DFT results

## K5Li2PrF10 (#62)
r²SCAN results
volume: 15.3 Å³/atom
measured: volume = 15.47 Å³/atom (295 K, diffraction)

## Ni7Ge (#225), +2.4% biaxial strain in the (001) plane
GGA-PBEsol results
volume: 10.8 Å³/atom

## Li3N (#191), -2.4% biaxial strain in the (0001) plane
GGA-PBEsol results
volume: 10.4 Å³/atom
measured: unstrained Li3N (P6/mmm): volume = 11.36 Å³/atom (diffraction)

## CoCuAl2 (Imm2)
HSE12s results
remark: doubtful: it relaxed to a cell whose proportions differ from the given one's by over 8%
volume: 12.2 Å³/atom